DFT results

Q: What does r2SCAN+D3(BJ)-ATM+SOC give for TiWSi₃C₅ (space group P3m1, trigonal) (uniaxially strained by -0.8% along [112̄0])?
A: The mean atomic volume is 11.3 Å³ per atom.

Q: What does DFT-r2SCAN give for GaScO₃ (space group P6₃/mmc, hexagonal)?
A: The mean atomic volume is 11.0 Å³ per atom.

Q: What does DFT-r2SCAN give for La3Zn2In4 (space group C2/m)?
A: The mean atomic volume is 27.0 Å³ per atom.

Task: estimate the DFT-r2SCAN result for NpCs₆O₆ (space group R3̄, rhombohedral).
Answer: mean atomic volume 25.0 Å³ per atom

Q: What does DFT-r2SCAN give for Cd₈Mg (space group I4/mmm, tetragonal)?
A: The mean atomic volume is 21.5 Å³ per atom.

Q: What does DFT-r2SCAN give for CsVO₃ (cesium vanadium trioxide) (space group Pbcm, orthorhombic)?
A: The mean atomic volume is 19.4 Å³ per atom.
When CsVO3 (Pbcm) is measured, the volume is 19.11 Å³/atom (diffraction).

Task: estimate the DFT-PBEsol result for InSn₂AgTe₄ (space group Imma, orthorhombic) (ordering with Imma symmetry, 62% of pairs unlike).
Answer: mean atomic volume 28.5 Å³ per atom

Task: estimate the Hartree-Fock+SOC result for ordered CdSe₀.₆Te₀.₄ (space group R3m, rhombohedral).
Answer: mean atomic volume 34.0 Å³ per atom

Q: What does DFT-r2SCAN give for AgPd₆Mo₂ (space group P6̄m2, hexagonal)?
A: The mean atomic volume is 15.4 Å³ per atom.

Task: estimate the DFT-r2SCAN result for Zr₁₅FePb₁₆O₄₈ (space group P1, triclinic).
Answer: mean atomic volume 14.4 Å³ per atom

Task: estimate the DFT (LDA) result for rock-salt burnt lime (uniaxially strained by +3% along [110]).
Answer: mean atomic volume 13.3 Å³ per atom
Experiment gives unstrained CaO (Fm-3m) a volume of 13.95 Å³/atom (298 K, diffraction).

Task: estimate the MS-B86bl result for AuNb₂Hf (space group P4/mmm, tetragonal).
Answer: mean atomic volume 18.5 Å³ per atom

Task: estimate the r2SCANh result for Ga₁₆Ge₇CS₈ (space group I4̄, tetragonal).
Answer: mean atomic volume 21.1 Å³ per atom

Q: What does DFT-PBEsol give for MoBaS₄ (space group I4₁/a, tetragonal) (biaxially strained by +0.8% in the (001) plane)?
A: The mean atomic volume is 27.5 Å³ per atom.

Q: What does DFT-r2SCAN give for AlNa₂KF₆ (space group R3, rhombohedral)?
A: The mean atomic volume is 12.7 Å³ per atom.

Q: What does WC give for K₂SiF₂Cl₄ (space group C2/m, monoclinic)?
A: The mean atomic volume is 22.4 Å³ per atom.

Task: estimate the DFT-PBEsol result for Bi₂SbS₄ (space group Imma, orthorhombic).
Answer: mean atomic volume 25.8 Å³ per atom

Q: What does r2SCAN+rVV10 give for AgLi₃Br₄ (space group Pmn2₁, orthorhombic)?
A: The mean atomic volume is 25.6 Å³ per atom.

Task: estimate the r2SCAN+rVV10 result for Np₂AcRb₃Te₆ (space group C2/m, monoclinic).
Answer: mean atomic volume 40.2 Å³ per atom

Q: What does DFT-PBEsol give for C15 Al₂Sc?
A: The mean atomic volume is 17.8 Å³ per atom.

Q: What does DFT-r2SCAN give for CuAg₂S₂ (space group Immm, orthorhombic)?
A: The mean atomic volume is 19.9 Å³ per atom.

Task: estimate the DFT (LDA) result for PtTi₂W (space group P4/mmm, tetragonal).
Answer: mean atomic volume 14.8 Å³ per atom

Q: What does DFT-r2SCAN give for AlPd₁₂Y₄ (space group Im3̄m, cubic)?
A: The mean atomic volume is 17.3 Å³ per atom.

Q: What does DFT-r2SCAN give for Pt₂MgY₂ (space group Immm, orthorhombic)?
A: The mean atomic volume is 21.5 Å³ per atom.

Q: What does rev-vdW-DF2 give for ZrSn2S4Se2 (space group C2/m)?
A: The mean atomic volume is 24.0 Å³ per atom.

Q: What does r2SCAN+rVV10 give for orthorhombic silicon(IV) sulfide (space group Ibam, orthorhombic)?
A: The mean atomic volume is 24.3 Å³ per atom.
Measurements on it find a volume of 24.65 Å³/atom (diffraction).

Task: estimate the r2SCAN+rVV10 result for PuSr₂TlBr₈ (space group P2/m, monoclinic).
Answer: mean atomic volume 37.2 Å³ per atom

Task: estimate the rev-vdW-DF2 result for ordered GeSe₀.₅Te₀.₅ (space group Pmn2₁, orthorhombic).
Answer: mean atomic volume 26.1 Å³ per atom

Task: estimate the DFT-r2SCAN result for In₃ZnCa₃Ge₂ (space group P6̄2m, hexagonal).
Answer: mean atomic volume 23.6 Å³ per atom

Q: What does DFT-r2SCAN give for Mn₄NaN₄ (space group I4/m, tetragonal)?
A: The mean atomic volume is 10.8 Å³ per atom.

Q: What does DFT-r2SCAN give for RuCaBa₂Se₆ (space group I4/m, tetragonal)?
A: The mean atomic volume is 27.7 Å³ per atom.

Task: estimate the DFT-r2SCAN result for KMg₆P₇O₂₄ (space group P2₁/m, monoclinic).
Answer: mean atomic volume 11.1 Å³ per atom